revTPSS run on ordered Ga₀.₅Al₀.₅As [P3m1] finished: volume per atom = 22.9 A^3/atom
PBEsol run on Na2BaO [P4/nmm] finished: volume per atom = 28.3 A^3/atom
PBEsol run on cubic Na₃Sb finished: volume per atom = 25.8 A^3/atom; vs measured: Na3Sb (P63/mmc): volume = 29.48 Å³/atom (diffraction)
rev-vdW-DF2 run on Cl₆Cs₂InK [Fm3̄m] finished: volume per atom = 32.5 A^3/atom